compound  symmetry  system  theory  remark  result  measured
CaLaIrZn  Amm2  -  r²SCAN+SOC  -  average DOS within approximately ±0.2 eV of the Fermi level 0.636 states/eV per atom; mean Fermi velocity ⟨v_F⟩ 3.533 10⁵ m/s  -
InGa2N3  Cmc21  -  r²SCAN with spin–orbit coupling  -  S (undoped, 900 K) -606 μV K⁻¹  -
La2AgP2O  C2/m  -  HSE06 with spin–orbit coupling  -  intrinsic Seebeck coefficient along the direction of highest electrical conductivity at 300 K -510 μV K⁻¹; intrinsic Seebeck coefficient along the direction of highest electrical conductivity at 600 K 167 μV K⁻¹; intrinsic Seebeck coefficient along the direction of highest electrical conductivity at 900 K 128 μV K⁻¹; intrinsic S at T = 300 K along the principal axis with the second-largest σ 268 μV K⁻¹; intrinsic S at T = 600 K along the principal axis with the second-largest σ -228 μV K⁻¹; intrinsic S at T = 900 K along the principal axis with the second-largest σ -132 μV K⁻¹  -
Hf3ZrAg2  P4mm  -  r²SCAN  -  Hf 5d partial density of states at the Fermi level per eV per Hf atom 0.33; Zr 4d partial density of states at the Fermi level per eV per Zr atom 0.38; Ag 4d partial density of states at the Fermi level per eV per Ag atom 0.029  -
ZnYSn2  P4/mmm  -  HSEsol  -  elastic modulus C44 24.37 GPa; isotropic Poisson ratio (VRH) 0.344; aggregate compressional wave velocity V_P 3.799 km s⁻¹; S-wave velocity of the polycrystalline material 1.854 km s⁻¹; Debye temperature from elastic wave velocities 220.0 K  -
RbK2NaI4  P2/m  -  r²SCAN  -  bandgap (r2SCAN, SOC not included) 4.42 eV  -
Sr8AuP5  I-4  -  r²SCAN+rVV10  -  ratio of bulk to shear moduli (K/G) 1.61; longitudinal sound velocity v_L 4.18 km s⁻¹; transverse sound velocity 2.43 km s⁻¹; Debye sound velocity v_D 2.70 km s⁻¹; Debye characteristic temperature 264 K; minimum phonon thermal conductivity 0.54 W/(m·K)  -
CaAlO(BO3)  Ccc2  T = 600 K  r²SCAN  -  lattice thermal conductivity along the a axis within a single 100 nm grain 1.8 W/(m·K); lattice thermal conductivity κ_L of an individual 100 nm crystallite along the b axis 1.4 W/(m·K); phonon thermal conductivity in the c direction inside one 100 nm grain 2.6 W/(m·K)  -
Cu2InBSe4  I-4  -  PBEsol, with the gap widened to HSE06's  -  high-frequency dielectric constant with the band gap corrected to the HSE06 value 8.6; static dielectric constant ε_0 with a scissor correction to the HSE06 gap 11.2  -
SrPb2O2Se  P21/m  at 300 K  r²SCAN  -  phonon frequency below which 50% of the heat is carried for a grain size of 100 nm 47 cm^-1; phonon frequency below which 90% of the heat is carried for a grain size of 100 nm 437 cm^-1  -
Sr2CuO2I2  I4/mmm  -  r²SCAN+U+rVV10  -  electric field gradient (EFG) V_zz at iodine nuclei 6.94 ×10²¹ V/m²; I quadrupolar asymmetry parameter η_Q 0.00; I quadrupolar coupling constant C_Q (absolute value) 115 MHz; frequency of the uppermost I NQR line 34.6 MHz  -
Y4CO2N  I4/mmm  -  r²SCAN  -  2p orbital population per N atom (occupied states) 4.2; barycentre of the filled part of the N 2p band referenced to the Fermi energy -3.57 eV  -
Ag2GaBO4  P1  -  r²SCAN  -  E_f -1.47 eV/atom  -
BaSn3S4  Cm  -  r²SCAN+rVV10  -  bulk modulus B 33 GPa  -
NaPdPS4  I4/mcm  -  r²SCAN  -  Froehlich coupling parameter of the electron polaron 1.53; polaron binding energy for electrons 38 meV; electron polaron mass 0.72 m_e; valence-band Fröhlich constant 2.27; polaronic binding energy of a hole 58 meV; polaron-renormalised hole mass 2.3 m_e  -
La3Zr2TaN6  C2/m  -  r²SCAN  -  elastic stiffness C44 135 GPa; elastic stiffness C55 135 GPa; elastic stiffness C66 131 GPa; elastic stiffness C15 -12.2 GPa; elastic stiffness C25 12.3 GPa; elastic stiffness C35 0.5 GPa  -
Ta3W  P4/mmm  -  r²SCAN  -  CIE 1976 lightness 73; a* 1; yellowness (b*) -2; C* value in CIELAB color space 2  -
wurtzite-stannite copper cadmium germanium sulfide  Pmn21  -  r²SCAN  -  volume 19.9 A^3/atom  volume = 19.85 Å³/atom (diffraction)
Sc4Zr9S24  P-31m  -  r²SCAN+rVV10  -  volume 23.0 A^3/atom  -
Co3Ir  Pmmn  -  r²SCAN  metallic, and in good metals electrons carry most of the heat  ratio of bulk to shear moduli (K/G) 2.67; longitudinal sound velocity v_L 5.29 km s⁻¹; transverse sound velocity 2.64 km s⁻¹; Debye sound velocity v_D 2.97 km s⁻¹; Debye characteristic temperature 388 K; minimum phonon thermal conductivity 1.1 W/(m·K)  -
In2S3 (indium sulfide)  I41/amd  H interstitial defect  HSE06  -  ε(+/0) − E_v 1.85 eV; E_c − ε(+/0) 0.02 eV  -
Co3Sn(PO4)4  Pm  -  r²SCAN+U  -  elastic stiffness C44 53.9 GPa; elastic stiffness C55 48.9 GPa; elastic stiffness C66 39.7 GPa; elastic stiffness C15 0.5 GPa; elastic stiffness C25 0.0 GPa; elastic stiffness C35 7.6 GPa  -
ScPtPdIn  F-43m  -3.6% equibiaxial strain in (111)  PBEsol  -  lowest zone-centre optic mode frequency (negative when imaginary) 76.82 cm^-1  -
Mn5Co3  Cmmm  -  r²SCAN  -  net spin moment 1.75 μB per atom  -
Sc4ZrN5  Immm  -  r²SCAN  -  elastic stiffness C44 177 GPa; elastic stiffness C55 168 GPa; elastic stiffness C66 177 GPa  -
Mg2NF  I41/amd  (110) surface, 7.4 Å film  HSE06  -  E_vac − E_CBM 3.03 eV  -
HfO2  C2/m  -  r²SCAN  -  E_f -3.72 eV/atom  HfO2 (monoclinic, P21/c): formation enthalpy = -1144.7 kJ/mol (298 K)
LiBeN  P21/c  Cu-for-Be substitution, under the most favorable growth conditions for the defect  r²SCAN with HSE06 band edges  -  energy of defect formation with the Fermi level at the gap centre 2.40 eV  -
LiB5O7(OH)2  P21/c  -  r²SCAN shifted to the HSE06 gap  -  RI at 589 nm (vibration direction 33° from a) 1.50; refractive index along the b axis at 589 nm 1.50; index of refraction at 589 nm for light polarized 31° from the c-axis 1.57  -
alpha-potassium octahydrotriborate  -  -  HSE06  -  theoretical width of the largest electronic gap close to E_F 7.227 eV; theoretical HOMO-LUMO gap 7.227 eV  -
YInTeSe  R3m  -  r²SCAN+rVV10 and r²SCAN  -  mean longitudinal optical phonon energy 19 meV  -
Zn4Ga  R-3m  -  r²SCAN  elastically unstable  density ρ 7.31 g cm⁻³  -